Simulation summary

wurtzite gallium nitride, Zn–Li defect pair (Zn_Ga–Liᵢ) by DFT-HSE06 -> binding energy ((Zn_Ga–Liᵢ)⁰ from Zn_Ga⁻¹ + Liᵢ⁺¹, > 0 is attractive) 0.74 eV
Li₃TlRh₂O₆ (space group C2/m, monoclinic) by DFT-r2SCAN -> nearest-neighbour Li–O distance 2.00 Å, nearest-neighbour Rh–O distance 2.07 Å, nearest-neighbour Tl–O distance 2.26 Å
GaB₃P₄ (space group Cm, monoclinic) by DFT-PBEsol (remark: doubtful) -> static dielectric constant ε0 10.5
cubic Laves phase HfNi₂ by DFT-r2SCAN -> absorption cross section per unit volume of a small sphere in water from 400 to 700 nm 14 μm²/μm³, absorption cross section per unit volume of a small sphere in water from 700 to 1350 nm 2.4 μm²/μm³
GaZr₃N₅ (space group P2₁/m, monoclinic), NM calculation by DFT-r2SCAN -> theoretical smallest direct gap 1.24 eV
Sm₃Ga₂Sn₃ (space group Cmcm, orthorhombic) by DFT-r2SCAN (remark: 4f moments left out) -> total magnetic moment per atom 0.00 μ_B/atom
FeAl (space group P21/m) by DFT-r2SCAN -> maximum local magnetic moment 2.53 Bohr magnetons, magnetic polarization J 0.00 T, Fermi-level spin polarization magnitude 0.00 %, energetic preference for ferromagnetism over the lowest-lying alternative ordering -19 meV per magnetic atom; vs experiment: FeAl (Pm-3m): ordered moment = 0 μB (for Fe)
Sr2ScS3 (space group P-3m1) by DFT-r2SCAN -> nearest-neighbour Sc–S distance 2.71 Å, nearest-neighbour Sr–S distance 2.94 Å
Ac₂ZnCoO₆ (space group R3̄, rhombohedral) by r2SCAN+U -> electron effective mass m* 0.75 m0
CaNi₃Si₂ (space group C2/m, monoclinic) by DFT-r2SCAN -> ⟨q_Bader⟩(Ca) 1.38 e, ⟨q_Bader⟩(Ni) -0.44 e, ⟨q_Bader⟩(Si) -0.03 e
C₃₂H₁₆Cl₂N₈Sn (space group P1̄, triclinic) by r2SCAN+rVV10 shifted to the HSE06 gap -> absorption threshold for vertical transitions at α = 10 μm⁻¹ 1.38 eV
WO3 (space group Pm) by r2SCAN+SOC -> valence-band spin splitting Δv 8 meV, SOC-induced conduction-band spin splitting 100 meV
Cu₂CdSnTe₄(101) on a CaMg₂As₂(0001) substrate by r2SCAN+rVV10 -> work of separation per unit area 0.71 J/m2, shortest nearest-neighbor distance across the interface 2.72 Å, interface dipole (ID) 1.09 eV
Ga₆AlAs₇ (space group R3, rhombohedral) by DFT-r2SCAN -> theoretical largest gap near EF 1.197 eV, theoretical highest occupied to lowest unoccupied eigenvalue gap 1.197 eV
CuCl (space group Pa-3) by DFT-r2SCAN -> energy spacing of the two uppermost valence bands 0.00 eV
Y₆Zn₂₃ (space group Fm3̄m, cubic) by DFT-r2SCAN -> root-mean-square displacement of Y along one axis at 0 K 0.040 Å, root-mean-square displacement of Zn along one axis at 0 K 0.046 Å
FePdAl2 (space group P4/mmm) by DFT-r2SCAN -> plasma energy 4.06 eV, root-mean-square Fermi velocity 5.80 ×10⁵ m/s, electrical resistivity times electron MFP 18.1 ×10⁻¹⁶ Ω m², ħω_p,min 2.41 eV, ħω_p (max) 4.67 eV, electrical resistivity times electron mean free path (ρ·λ) for transport along the best axis 13.7 ×10⁻¹⁶ Ω m²
NiPtGa (space group C2/m, monoclinic) by DFT-r2SCAN -> bulk modulus B0 204 GPa
ZrCuSiAs-type LaZnAsO, holes in the valence band by r2SCAN+SOC (remark: The undoped crystal's own electrons and holes change the coefficient by 10 μV/K or more up to 10¹⁸ per cm³ at 900 K, and the second set's often at heavier doping and lower temperature too. Those values hang on the gap, and on giving electrons and holes the same relaxation time. r2SCAN usually makes a gap too narrow. HSE06 gives these bands a gap of 1.21 eV) -> Seebeck coefficient at 600 K and a carrier concentration of 1e+18 cm⁻³ 594 uV/K, Seebeck coefficient at 600 K and a carrier concentration of 1e+19 cm⁻³ 399 uV/K, Seebeck coefficient at 600 K and a carrier concentration of 1e+20 cm⁻³ 220 uV/K, Seebeck coefficient at 600 K and a carrier concentration of 1e+21 cm⁻³ 80 uV/K
titanium disulfide (space group R3̄m, rhombohedral) by r2SCAN+rVV10 shifted to the HSE06 gap -> refractive index in the long-wavelength limit 3.62, ion-clamped dielectric constant 13.1, refractive index at a wavelength of 589 nm 4.22, static electronic birefringence 1.100, birefringence at 589 nm 0.676, absorption threshold for vertical transitions at α = 1 μm⁻¹ 1.14 eV; vs experiment: TiS2 (P-3m1): refractive index = 3.7, electronic permittivity = 13.7 (in the basal plane, infrared reflectivity)
Hf5Zr3S4 (space group Cm) by DFT-r2SCAN -> average distance d_avg from Zr to the 3 nearest atoms 2.597 Å, average distance d_avg from Hf to the 3 nearest atoms 2.590 Å
LiTi₂Cl₆ (space group C2/m, monoclinic) by r2SCAN+U+rVV10 -> electron effective mass m* 14.00 m0
spinel CuCo2Se4 (space group Fd-3m) by DFT-r2SCAN -> unscreened Drude plasma energy 2.69 eV, lowest plasmon energy ħω_pl 4.59 eV, optical transparency window width ΔE above the plasmon 0.00 eV, percentage of solar radiation absorbed by an opaque slab 54 %, visible transmittance T_vis at a film thickness of 10 nm 28 %, ⟨ε2^inter⟩ (800–2500 nm) 18
CsCu3S2 (space group P-3m1), (0001) surface, ending in half a plane of Cs over S, from the bulk band edges by r2SCAN+rVV10 -> valence band maximum below the vacuum level 2.75 eV
UO₂I (space group Cmcm, orthorhombic) by r2SCAN+rVV10 -> conduction-band mass along the layers 14 m0, n-type DOS effective mass 11 m0, effective density of states in the conduction band at 300 K 8.7e+20 cm⁻³, spacing of the two lowest conduction bands in the spin channel of the CBM 0.06 eV, valence-band hole effective mass 2.1 m0, hole effective mass parallel to the layers 1.4 m0
Cu₃NbSe₄(100) covered by TiIr₃(100) by r2SCAN+rVV10 with HSE06 band edges (remark: this method failed a lab check: a barrier's change between two metals on one substrate) -> n-type SBH 0.669 eV, p-type SBH 1.48 eV
Li₄Fe₃Ti₃Sb₂O₁₆ (space group P1, triclinic) by r2SCAN+U -> theoretical bandgap 0.45 eV
Sc₂TiNi₃ (space group Immm, orthorhombic) by DFT-r2SCAN -> unscreened Drude plasma energy 3.68 eV, lowest of the three principal unscreened plasma energies 1.98 eV, lowest plasmon energy ħω_pl 13.75 eV, percentage of solar radiation absorbed by an opaque slab 43 %, visible transmittance T_vis at a film thickness of 10 nm 28 %, bandwidth of hyperbolic dispersion 0.00 eV
BaMg₄Mn₆O₁₅ (space group Im3̄m, cubic) by r2SCAN+U -> EFG asymmetry parameter η at the Mn site 0.00, absolute value of eQV_zz/h at the manganese nucleus 15.8 MHz, position of the highest-frequency peak in the manganese NQR spectrum 4.73 MHz
Yb₃Ga₈ (space group Immm, orthorhombic) by DFT-r2SCAN -> V/N 20.2 Å3/atom
ReCoB (space group Pnma, orthorhombic), (112) surface plane by RPBE -> carbon adsorption energy calculated with the RPBE functional 1.35 eV, oxygen adsorption energy calculated with the RPBE functional -0.82 eV, ΔE_C* − ΔE_O* (RPBE) 2.17 eV
CsBa₂Cr₂F₁₁ (space group I4/mmm, tetragonal), (101) surface plane, a half layer of Cs termination above 2 F, from the bulk band edges by r2SCAN+U -> E_vac − E_CBM 1.62 eV